First-principles data

Ni<sub>6</sub>PSc<sub>12</sub> (space group Im-3, #204) / r²SCAN / bulk elastic modulus 82 GPa
AsP<sub>2</sub>Sc<sub>4</sub>Te (space group Cmmm, #65) / r²SCAN / bulk elastic modulus 91 GPa
BBrEu<sub>2</sub>N<sub>2</sub> (space group R-3m, #166) / r²SCAN / bulk elastic modulus 52 GPa
chalcopyrite P<sub>2</sub>SnZn (space group I-42d, #122) / r2SCAN+rVV10 / bulk elastic modulus 76 GPa; vs experiment: bulk modulus 69.4 GPa (chalcopyrite, 298 K)
BiCu3Mn4O12 (space group Im-3) / r²SCAN / bulk elastic modulus 226 GPa
PrSeBr (space group P21/c) / r2SCAN+rVV10 / bulk elastic modulus 37 GPa
Y4Co4Ga (space group C2/m) / r²SCAN / bulk elastic modulus 79 GPa
CaP<sub>2</sub>Zr (space group R-3m, #166) / r²SCAN / bulk elastic modulus 86 GPa
LaIrO3 (space group Pnma) / r²SCAN / bulk elastic modulus 202 GPa
V<sub>7</sub>Zn (space group I4/mmm, #139) / GGA-PBEsol / bulk elastic modulus 186 GPa
C<sub>14</sub>H<sub>26</sub>N<sub>2</sub>O<sub>12</sub>Zn (space group P-1, #2) / r2SCAN+rVV10 / bulk elastic modulus 21 GPa
Pd<sub>3</sub>Rh<sub>3</sub>ScY<sub>5</sub> (space group Imm2, #44) / GGA-PBEsol / bulk elastic modulus 113 GPa
BNbW (space group Cmcm, #63) / r²SCAN / bulk elastic modulus 292 GPa
Ga<sub>5</sub>La<sub>4</sub>Y (space group P4/mmm, #123) / r²SCAN / bulk elastic modulus 59 GPa
Hf8C5N3 (space group R-3m) / r²SCAN / bulk elastic modulus 260 GPa
CaLaSb (space group I4/mmm, #139) / r2SCAN+rVV10 / bulk elastic modulus 51 GPa
ordered BaZn<sub>2</sub>AlSi<sub>0.5</sub>Ge<sub>0.5</sub> (space group Amm2, #38) / GGA-PBEsol / bulk elastic modulus 60 GPa
ordered ZnS<sub>0.5</sub>Se<sub>0.25</sub>Te<sub>0.25</sub> (space group P3m1, #156) / MACE-MPA-0 (machine-learned potential) / bulk elastic modulus 54 GPa
Ni<sub>3</sub>SSe<sub>3</sub>V (space group R3m, #160) / r²SCAN / bulk elastic modulus 46 GPa
ordered In<sub>0.75</sub>Ga<sub>0.25</sub>N (space group Pmn2<sub>1</sub>, #31) / r²SCAN / bulk elastic modulus 152 GPa
Fe4Co3PdB4 (space group Amm2) / PET-OMat-S (machine-learned potential) / bulk elastic modulus 223 GPa
SbSc (space group P6<sub>3</sub>/mmc, #194), started as wurtzite / vdW-DF2 / bulk elastic modulus 46 GPa; vs experiment: SbSc (Fm-3m): bulk modulus 58 GPa (powder, synchrotron X-ray diffraction under pressure)
CoPt5Cu4 (space group P4/mmm) / r²SCAN / bulk elastic modulus 215 GPa
Ge<sub>2</sub>Mn<sub>2</sub>Y (space group I4/mmm, #139) / r²SCAN / bulk elastic modulus 85 GPa
AgAlV (space group P4/nmm, #129) / r²SCAN / bulk elastic modulus 132 GPa
Bi<sub>3</sub>GeO<sub>7</sub> (space group C222<sub>1</sub>, #20) / MACE-MPA-0 (machine-learned potential) / bulk elastic modulus 117 GPa
Ga<sub>4</sub>O<sub>15</sub>Sr<sub>6</sub>Y<sub>2</sub> (space group P2/c, #13) / r²SCAN / bulk elastic modulus 96 GPa
HfNbSbZr (space group I4/mmm, #139) / SevenNet-l3i5 (machine-learned potential) / bulk elastic modulus 114 GPa
half-Heusler RhSbTi / PET-OMat-S (machine-learned potential) / bulk elastic modulus 149 GPa
Ca2N (space group P-3m1) / r2SCAN+rVV10 / bulk elastic modulus 37 GPa; vs experiment: Ca2N (R-3m): bulk modulus 45 GPa (synchrotron powder XRD in a diamond-anvil cell at room temperature)
CuF<sub>8</sub>Ni<sub>2</sub>Sr (space group Cmmm, #65) / r2SCAN+U / bulk elastic modulus 83 GPa
ZrTi2Fe9 (space group R-3m) / r²SCAN / bulk elastic modulus 155 GPa